MgSb2O4 (P42/mbc), Mg on Sb's site, in the growth that favours it most
functional: r2SCAN with HSE06 band edges
remark: further charges may be stable
formation energy for EF in the middle of the band gap: 1.93 eV

Li3CuO3 (P42/mnm)
functional: r2SCAN meta-GGA
Li phonon band center: 434 cm-1
Cu phonon band center: 278 cm-1
O phonon band center: 437 cm-1

TaCoRuSn (F-43m)
functional: r2SCAN meta-GGA
n(Ta 5d) per atom summed over filled states: 4.0
occupied Ta 5d band center relative to the valence band maximum: -3.03 eV
n(Co 3d) per atom summed over filled states: 7.8
occupied Co 3d band center relative to the valence band maximum: -2.45 eV
n(Ru 4d) per atom summed over filled states: 7.5
occupied Ru 4d band center relative to the valence band maximum: -2.83 eV

BiUTe (P4/nmm)
functional: r2SCAN+rVV10
DOS(EF): 0.56 per eV per atom

PbYCuO3 (Cmcm)
functional: r2SCAN meta-GGA
electron effective mass along the a axis: 0.39 m_e
me* along b: 0.85 m_e
electron effective mass me* along the c direction: 6.8 m_e

Y2HfIr4Ge3 (P-4m2)
functional: r2SCAN meta-GGA
calculated electronic band gap Eg with SOC included: 0.00 eV

Na2LiCrCl6 (R3)
functional: r2SCAN+U
n(Cr 3d) per atom summed over filled states: 4.4
occupied Cr 3d band center relative to the valence band maximum: -1.91 eV
n(Cl 3p) per atom summed over filled states: 5.6
occupied Cl 3p band center relative to the valence band maximum: -1.50 eV

In2AlSb3 (I-4m2)
functional: r2SCAN + SOC
remark: The undoped crystal's own electrons and holes change the coefficient by 10 μV/K or more up to 10¹⁹ per cm³ at 900 K, and the second set's often at heavier doping and lower temperature too. Those values hang on the gap, and on giving electrons and holes the same relaxation time. r2SCAN usually makes a gap too narrow. HSE06 gives these bands a gap of 0.70 eV
Seebeck coefficient at zero doping and T = 300 K: -608 μV K⁻¹
Seebeck coefficient at zero doping and T = 600 K: -323 μV K⁻¹
Seebeck coefficient at zero doping and T = 900 K: -243 μV K⁻¹

Sc3Ir2Au (P4/mmm)
functional: r2SCAN meta-GGA
Drude plasma frequency: 4.79 eV
rms band velocity at the Fermi level: 6.46 ×10⁵ m/s
product of electrical resistivity ρ and carrier mean free path λ: 14.6 ×10⁻¹⁶ Ω m²
ωp,min: 4.12 eV
plasma frequency along the direction where it is highest: 5.90 eV
ρλ along the most favorable axis: 9.69 ×10⁻¹⁶ Ω m²

PX-phase lead(II) titanate, pressure: 20 GPa
functional: r2SCAN meta-GGA
atomic volume: 12.2 Å3/atom
expt.: PbTiO3 (I4/m) at ambient pressure: volume 14.65 Å³/atom (293 K, diffraction)

Y2RhPtAl4 (Amm2)
functional: r2SCAN meta-GGA
width of the hyperbolic region: 0.00 eV
mean interband ε″ (800–2500 nm): 26

Mg4VO5 (R-3m)
functional: HSE06 hybrid DFT
calculated minimum direct energy gap: 3.52 eV